CuSi3Sr (space group I4mm, No. 107), As-on-Si substitution (5-fold site), 1 in every 27 substituted / DFT-r2SCAN / cell parameter a: 4.284 Å / lattice constant c: 9.828 Å / mean distance between the dopant and its 5 nearest neighbours: 2.610 Å / relative change in mean atomic volume: 0.695 %
CuKTe (space group P63/mmc, No. 194) / DFT-r2SCAN / cell parameter a: 4.442 Å / lattice constant c: 10.06 Å / D_calc: 4.449 g/cm³ / mean nearest-neighbour (NN) spacing: 2.907 Å [lab value: a = 4.46, c = 9.95 Å (diffraction)]